Simulation summary

GW (G₀W₀@r2SCAN) gives Ba<sub>3</sub>In(BO<sub>3</sub>)<sub>3</sub> [R-3, #148] a theoretical band gap of 6.4 eV.
DFT-HSE06 gives tetragonal yttrium pyrogermanate a theoretical band gap of 5.8 eV.
DFT-HSE06 gives SrYPt<sub>2</sub>Ga<sub>2</sub> [P-3m1, #164] a theoretical band gap of 0.0 eV.
DFT-HSE06 gives LaSiBr [P-3m1, #164] a theoretical band gap of 0.0 eV.
DFT-HSE06 gives C18H12N6O4Zn [C2] a theoretical band gap of 4.4 eV.
DFT-HSE06 gives chalcopyrite silver aluminum telluride (under biaxial strain of -1.5% in the (100) plane) a theoretical band gap of 2.1 eV. In experiments on unstrained AgAlTe2 (I-42d), the band gap is 2.27 eV (300 K, room-temperature measurement quoted from Tell et al.).
r2SCAN+SOC predicts that V4CN [P-3m1] (on the lattice of Ta4CN) has a theoretical band gap of 0.0 eV.
sX-LDA predicts that Ti<sub>3</sub>Ru [Cmcm, #63] has a theoretical band gap of 0.0 eV.
DFT-HSE06 predicts that In<sub>4</sub>Al<sub>2</sub>P<sub>3</sub>As<sub>3</sub> [R3, #146] has a theoretical band gap of 1.4 eV.
DFT-HSE06 gives Au5Ag [Cmmm] (+0.5% uniaxial strain along [010]) a theoretical band gap of 0.0 eV.
DFT-r2SCAN predicts that Cs<sub>3</sub>AgF<sub>4</sub> [Immm, #71] has a theoretical band gap of 2.7 eV.
DFT-HSE06 predicts that Sr<sub>2</sub>Fe<sub>2</sub>OSe<sub>2</sub>F<sub>2</sub> [I4/mmm, #139] (remark: doubtful) has a theoretical band gap of 1.8 eV.
DFT-HSE06 predicts that LaCF [C2/m, #12] has a theoretical band gap of 0.0 eV.
DFT-HSE06 predicts that CdSb2O6 [P-31m] has a theoretical band gap of 3.5 eV. Experiment gives CdSb2O6 (P-31m) a band gap of 3.48 eV (powder, diffuse reflectance).
DFT-r2SCAN predicts that TiNiH<sub>3</sub> [Cmcm, #63] has a theoretical band gap of 0.0 eV.
DFT-HSE06 gives TlI-type tin monosulfide a theoretical band gap of 0.6 eV. In the lab, SnS (Pnma) shows a band gap of 1.09 eV.
DFT-HSE06 gives a random alloy of CuAlS0.5Se1.5 [I-42d] a theoretical band gap of 2.5 eV.
DD-r2SCANH with spin-orbit coupling gives Li2TeCl6 [P-31m] a theoretical band gap of 4.0 eV.
revPBE0 gives Cs<sub>2</sub>Cu<sub>2</sub>ZrTe<sub>4</sub> [P2, #3] (C222 ordering, 100% unlike pairs) a theoretical band gap of 2.7 eV.
PBEsol+D3 gives a freestanding sheet of barium diselenite [C2/c, #15] (number of layers: 2) a theoretical band gap of 3.3 eV.
DFT-HSE06 gives CaO [P63/mmc] a theoretical band gap of 4.6 eV. As measured, CaO (Fm-3m) has a band gap of 7.0 eV.
DFT-HSE06 predicts that KSbBrF<sub>3</sub> [P-1, #2] has a theoretical band gap of 4.7 eV.
DFT-HSE06 gives LiSnF<sub>3</sub> [R3m, #160] a theoretical band gap of 4.9 eV.
DFT-r2SCAN gives PbAl<sub>2</sub>Ti<sub>2</sub>O<sub>8</sub> [P-3, #147] a theoretical band gap of 4.6 eV.